Computed values

## rhombohedral Fe1 O2 Pt1 (R-3m, rhombohedral)
r2SCAN+U results
site magnetic moment (max.): 3.92 Bohr magnetons
spontaneous magnetization: 0.00 T
magnitude of the spin polarisation of the Fermi-level density of states: 0.00 %
energy of the lowest non-ferromagnetic order relative to the ferromagnetic state: -32 meV per magnetic atom

## orthorhombic B2 Fe1 Mn1 (Amm2, orthorhombic)
r2SCAN meta-GGA results
site magnetic moment (max.): 2.47 Bohr magnetons
spontaneous magnetization: 1.55 T
magnitude of the spin polarisation of the Fermi-level density of states: 19 %
energy of the lowest non-ferromagnetic order relative to the ferromagnetic state: 43 meV per magnetic atom
expt.: B2 Fe1 Mn1 (alloy, Pnma): saturation moment per atom 0.6816 μB (magnetometry)